Simulation summary

N3SnY4 [P63/mmc] was studied in r²SCAN+rVV10, harmonic, at constant volume, where its harmonic heat capacity at 298 K by r2SCAN equals 172.0 J/(mol K). Zr2Nb2C3As [P63/mmc] was studied in r²SCAN, harmonic, at constant volume, where its harmonic heat capacity at 298 K by r2SCAN equals 160.8 J/(mol K). Ruddlesden-Popper Ba2ZrO4 [I4/mmm] was studied in r²SCAN, harmonic, at constant volume, where its harmonic heat capacity at 298 K by r2SCAN equals 149.8 J/(mol K). Within r²SCAN, harmonic, at constant volume, In3S4Se2Tl3 [C2/m] is found to have a harmonic heat capacity at 298 K by r2SCAN of 287 J/(mol K). Mn5Si3-type Si3Zr5 was studied in r²SCAN, harmonic, at constant volume, where its harmonic heat capacity at 298 K by r2SCAN equals 180.8 J/(mol K). Within r²SCAN, harmonic, at constant volume, GaNiSi [F-43m] (element: Ni) is found to have a harmonic heat capacity at 298 K by r2SCAN of 67.8 J/(mol K). Ti2Sn3O10 [Cmm2] was studied in r²SCAN, harmonic, at constant volume, where its harmonic heat capacity at 298 K by r2SCAN equals 278 J/(mol K). Th2AsI2 [R-3m] was studied in r²SCAN+rVV10, harmonic, at constant volume, where its harmonic heat capacity at 298 K by r2SCAN equals 121.0 J/(mol K). Within r²SCAN, harmonic, at constant volume, AlMn5 [P-3m1] is found to have a harmonic heat capacity at 298 K by r2SCAN of 139.8 J/(mol K). Within r²SCAN, harmonic, at constant volume, ZrRu3C [Pm-3m] is found to have a harmonic heat capacity at 298 K by r2SCAN of 106.5 J/(mol K). Within r²SCAN, harmonic, at constant volume, GaNiTa [Pnma] is found to have a harmonic heat capacity at 298 K by r2SCAN of 69.3 J/(mol K). Within r²SCAN, harmonic, at constant volume, GeO4Ti [Cmmm] is found to have a harmonic heat capacity at 298 K by r2SCAN of 106.2 J/(mol K). Within r²SCAN, harmonic, at constant volume, Sc4MgB4ON2 [P-3m1] is found to have a harmonic heat capacity at 298 K by r2SCAN of 210 J/(mol K). Within r²SCAN, harmonic, at constant volume, AgGaHg2S4 [I-42m] is found to have a harmonic heat capacity at 298 K by r2SCAN of 184.8 J/(mol K). La3RuSn2 [Pnma] was studied in r²SCAN, harmonic, at constant volume, where its harmonic heat capacity at 298 K by r2SCAN equals 146.4 J/(mol K). rock-salt PbSe [Fm-3m] (element: Pb) was studied in r²SCAN+rVV10, harmonic, at constant volume, where its harmonic heat capacity at 298 K by r2SCAN equals 49.2 J/(mol K). In the lab, it shows a heat capacity of 50.3 J/(mol K) (NaCl type, 300 K). Ba2S4Sn [P21/c] was studied in r²SCAN, harmonic, at constant volume, where its harmonic heat capacity at 298 K by r2SCAN equals 163.1 J/(mol K). Within r²SCAN, harmonic, at constant volume, Ac3AuPt8 [R3m] is found to have a harmonic heat capacity at 298 K by r2SCAN of 294 J/(mol K). AcGaN [R-3m] was studied in r²SCAN, harmonic, at constant volume, where its harmonic heat capacity at 298 K by r2SCAN equals 66.9 J/(mol K). Within r²SCAN+rVV10, harmonic, at constant volume, Ca6InZn2 [P-62m] is found to have a harmonic heat capacity at 298 K by r2SCAN of 217.8 J/(mol K). Al2GeMgN4 [Pmn21] was studied in r²SCAN, harmonic, at constant volume, where its harmonic heat capacity at 298 K by r2SCAN equals 127.2 J/(mol K). CaGe2Pd4 [P42/mnm] (element: Pd) was studied in r²SCAN, harmonic, at constant volume, where its harmonic heat capacity at 298 K by r2SCAN equals 166.6 J/(mol K). Zr8Al [I4/mmm] was studied in r²SCAN, harmonic, at constant volume, where its harmonic heat capacity at 298 K by r2SCAN equals 215.1 J/(mol K). C2HfNb [R-3m] was studied in r²SCAN, harmonic, at constant volume, where its harmonic heat capacity at 298 K by r2SCAN equals 74.4 J/(mol K). Within r²SCAN, harmonic, at constant volume, NTiV2 [P4/nmm] is found to have a harmonic heat capacity at 298 K by r2SCAN of 81.2 J/(mol K). Within r²SCAN, harmonic, at constant volume, GeNSc2 [P63/mmc] is found to have a harmonic heat capacity at 298 K by r2SCAN of 84.0 J/(mol K). delafossite CuLaO2 was studied in r²SCAN, harmonic, at constant volume, where its harmonic heat capacity at 298 K by r2SCAN equals 84.0 J/(mol K). Within r²SCAN, harmonic, at constant volume, C3Lu2N6 [R-3c] is found to have a harmonic heat capacity at 298 K by r2SCAN of 179 J/(mol K). Within r²SCAN, harmonic, at constant volume, beta-O4SiSr2 [P21/c] is found to have a harmonic heat capacity at 298 K by r2SCAN of 130.9 J/(mol K). Experiment gives O4SiSr2 (P21/c) a heat capacity of 134.3 J/(mol K) (298.15 K, evaluated compilation). WC-type CMo was studied in r²SCAN, harmonic, at constant volume, where its harmonic heat capacity at 298 K by r2SCAN equals 34.4 J/(mol K). As measured, CMo (phase not stated) has a heat capacity of 30.9 J/(mol K) (298.15 K). ScHf7Os8 [Pm-3m] was studied in r²SCAN, harmonic, at constant volume, where its harmonic heat capacity at 298 K by r2SCAN equals 381 J/(mol K). Within r²SCAN, harmonic, at constant volume, SrIr3B2 [P6/mmm] is found to have a harmonic heat capacity at 298 K by r2SCAN of 126.6 J/(mol K).